Simulation summary

LiMnO4 (Cmcm); r2SCAN meta-GGA; V/N: 11.8 Å3/atom [lab value: volume 12.27 Å³/atom (diffraction)]
P-3m1 MgBe2N2(0001) on R-3c CaCO3(0001); r2SCAN+rVV10; work of interfacial separation: 0.655 J/m2; shortest nearest-neighbour distance across the interface: 1.81 Å; interfacial dipole energy: 0.185 eV
monoclinic Nd2BC (C2/m); r2SCAN+rVV10; mean net atomic charge of Nd from Bader analysis: 1.16 e; mean net atomic charge of B from Bader analysis: 0.00 e; mean net atomic charge of C from Bader analysis: -2.32 e
PtAg3 (Pm-3m), +3% uniaxial strain along [111], other dimensions held; MS-PBEl; N(E) within ~0.2 eV of E_F: 0.318 states/eV per atom; mean magnitude of the group velocity on the Fermi surface: 8.683 10⁵ m/s; E(ε) − E(0): 8.772 meV atom⁻¹; uniaxial stress (tension positive): 5.727 GPa
rhombohedral cobalt orthogermanate(01-12) (R-3m), Ge-terminated, with Co2O4 beneath, from the bulk band edges; r2SCAN+U; surface ionization potential (IP): 5.32 eV
orthorhombic Ni2FeGe2As(001) (Pnma); r2SCAN meta-GGA; WF: 4.74 eV
monoclinic YKGeS4 (P21), absolute temperature 600 K; r2SCAN+rVV10; percentage ratio of third-order to harmonic forces under classical thermal sampling: 26; four-phonon percentage of the total scattering rate of heat-carrying phonons: 20; coherences' conductivity κ_C as a percentage of total lattice thermal conductivity: 33
rhombohedral B5P3Sb2 (R3m); DFT-LDA; V/N: 13.8 Å3/atom
tetragonal UGd4N5 (I4/m); r2SCAN meta-GGA; V/N: 15.1 Å3/atom
tetragonal Pt3Mn (P4/mmm); DFT (PBEsol); magnetization M: 0.00 μ_B/atom [lab value: Pt3Mn (Cu3Au type, Pm-3m): saturation moment per atom 1.01 μB (0 K, ordered state)]
triclinic InI2Br (P1); r2SCAN shifted to the HSE06 gap+SOC; refractive index at 589 nm at 54° to the c axis: 2.33; index of refraction at 589 nm along a principal axis tilted 25° from a: 2.40; real part of the refractive index at 589 nm with the electric field 36° off the b axis: 2.41
tetragonal Ir3MoTi4 (P4/mmm); DFT (PBEsol); lowest optical phonon frequency at Γ (imaginary shown as negative): 60.16 cm^-1
monoclinic Al14Mg3O24 (Cm), Mg-on-Al antisite defect, 4b position, fractional coordinates 0.0, 0.25, 0.38; r2SCAN with HSE06 band edges (remark: further charges may be stable); zero-phonon energy for electron capture at a centre of charge 0: 4.69 eV; Franck–Condon shift for electron capture at charge 0: 1.35 eV; average vibrational quantum for electron capture by a centre of charge 0: 77 meV; lower bound on the Huang–Rhys factor S for electron capture in charge state 0: 17.7; classical electron capture barrier ΔE_b (initial charge 0): 2.06 eV; photoluminescence peak energy for radiative recombination of a conduction-band electron with the defect in charge state 0: 3.33 eV
NZP-type RbTi2P3O12; r2SCAN meta-GGA; r.m.s. amplitude of thermal vibration of O along the c-axis at T = 298 K: 0.096 Å; square root of the mean-square displacement (MSD) of O along an axis normal to c at 298 K: 0.106 Å
tetragonal Ga2CuRh4Co (P4/mmm); r2SCAN meta-GGA; Co-3d N(E_F) per eV per Co atom: 0.44; Rh-4d N(E_F) per eV per Rh atom: 0.61; Cu-3d N(E_F) per eV per Cu atom: 0.35; Ga-4s N(E_F) per eV per Ga atom: 0.027; Ga-4p N(E_F) per eV per Ga atom: 0.11
ZnIn2SnP4 (I-42m), Al on Zn's site; r2SCAN with HSE06 band edges; transition level ε(1+/0) measured from the VBM: 1.45 eV; transition level ε(1+/0) measured down from the CBM: 0.01 eV
Sc4AuIn3 (P4/mmm); r2SCAN meta-GGA; V/N: 21.4 Å3/atom
PdVSe4 (R-3m), double counting: fixed, bands: r2scan, kelvin: 600; r2SCAN+DMFT at 600 K with a fixed double counting; magnetic-ion share of the DMFT DOS at the gap edge where that share is smaller (0 if gapless or if a wide band sets the gap): 0.00 %
orthorhombic CrBAsO (Pmc21); r2SCAN meta-GGA; bulk resistivity times mean free path along the axis where the product is largest: 165 ×10⁻¹⁶ Ω m²
CrPSe3S (C2/m), at 300 K; r2SCAN+rVV10; lattice thermal conductivity (κ_l) along [100]: 8.6 W/m-K; b-direction phonon thermal conductivity k_ph: 5.6 W/m-K; κ_lat (c axis): 1.4 W/m-K
film of CaH2(001) on As2Te3(001); r2SCAN+rVV10; work of interfacial separation: 0.46 J/m2; shortest nearest-neighbour distance across the interface: 1.63 Å; interfacial dipole energy: -0.84 eV
orthorhombic ordered MoGe0.5Si1.5 (Amm2); WC; N(E) within ~0.2 eV of E_F: 0.100 states/eV per atom
orthorhombic Y2CaTe4 (Imma); r2SCAN+rVV10; constant-volume specific heat capacity at 298 K: 0.233 J g⁻¹ K⁻¹
rhombohedral PaAc3Cs3S8 (R-3m); r2SCAN+rVV10; conduction-band effective mass: 0.87 m₀